Li2Mn3ZnO8 (P213, Z = 4, diffraction) | experimental | unit cell volume 549.8 Å³
In2Se3 (P61, Z = 6) | experimental | unit cell volume 853 Å³
Hg3AsClO4 (P213, 36 atoms per cell, X-ray diffraction) | experimental | unit cell volume 592.3 Å³
PuNi4 (C2/m, Z = 6, diffraction) | experimental | unit cell volume 416.7 Å³